{"formula": "VFe2Ir", "sg": "P4/mmm", "xc": "DFT-r2SCAN", "enthalpy of formation [eV atom⁻¹]": -0.2}
{"formula": "hexagonal zinc monosulfide", "case": "(10-10) in-plane biaxial strain of +1%", "xc": "CHGNet 0.3.0+D3(BJ) (machine-learned potential)", "mean atomic volume [Å³ per atom]": 20, "expt.": "unstrained ZnS (P63mc): volume 19.81 Å³/atom (diffraction)"}
{"formula": "cubic antiperovskite Ca3GeO", "sg": "Pm-3m", "case": "Cl substituting for O, 1 in 8", "xc": "DFT-r2SCAN", "remark": "doubtful: two programs disagree under PBEsol", "energy of substitution [eV]": 5.0}
{"formula": "MgGeP2(001)/CaZrO3(010)", "xc": "r2SCAN+rVV10 with HSE06 band edges", "VBO (MgGeP2 relative to CaZrO3) [eV]": 3.48, "CBO (MgGeP2 relative to CaZrO3) [eV]": -0.07}
{"formula": "Na3P", "sg": "P63cm", "xc": "DFT-r2SCAN", "EFG tensor eigenvalue V_zz for P [×10²¹ V/m²]": 0.94, "asymmetry parameter of the electric field gradient at P": 0.18}
{"formula": "tetragonal Sr3Mn2O6", "sg": "I4/mmm", "xc": "r2SCAN+U", "effective mass of electrons [m0]": 1.10}
{"formula": "monoclinic Sr5MgO6", "sg": "C2/m", "case": "(100) in-plane biaxial strain of +2%", "xc": "DFT (LDA)", "strain energy per atom [meV atom⁻¹]": 7.781, "average in-plane normal stress (+ tensile, − compressive) [GPa]": 3.980}
{"formula": "CaF2(111) on rhombohedral MoS2(0001)", "xc": "r2SCAN+rVV10", "ideal work of separation (W_sep) [J m⁻²]": 0.25, "shortest distance across the interface [angstrom]": 3.08, "dipole-induced potential shift at the interface [eV]": 0.13}